Calculated properties

Formula & Symmetry & Functional & V/N [Å3/atom] & measured \\
\hline
NaSr15Cu8O24 & C2 & r2SCAN+U & 14.4 & - \\
Ba2Lu2O5 & Ima2 & r²SCAN & 17.8 & - \\
Cu2LaLuO2S2 & P4mm & MACE-MPA-0+D3(BJ) (machine-learned potential) & 15.0 & - \\
BaHgO2 & P63/mmc & PBEsol & 23.3 & BaHgO2 (P6322): volume 20.59 Å³/atom (diffraction) \\
Fe4Ir7Mo & R3m & r²SCAN & 13.7 & - \\
K2Ag2SnS4 & P2/c & r2SCAN+rVV10 & 24.7 & - \\
Cu2Al2SeS3 & C2 & HSE06 & 19.4 & - \\
TlGaSe2 & I4/mcm & r²SCAN & 26.7 & volume 26.01 Å³/atom (diffraction) \\